Calculated properties

Experimentally, NiCr2O4 (Fddd) has an ordered moment of 1.83 μB (for Ni, 2 K, neutron powder diffraction) and an ordered moment of 1.49 μB (for Cr, 2 K, neutron powder diffraction). At the rVV10 level, spinel nickel chromite (No. 227) shows a spin magnetic moment of Ni of 1.30 Bohr magnetons and a spin magnetic moment of Cr of 2.24 Bohr magnetons.
In experiments on LiNiPO4 (Pnma), the ordered moment is 2.2 μB (olivine, for Ni). According to optB88-vdW, olivine lithium nickel phosphate has a spin magnetic moment of Ni of 1.55 Bohr magnetons.